Iridium (Ir) has a first ionization energy of 8.97 eV. What is the first ionization energy of sulfur (S)? It is 10.36 eV.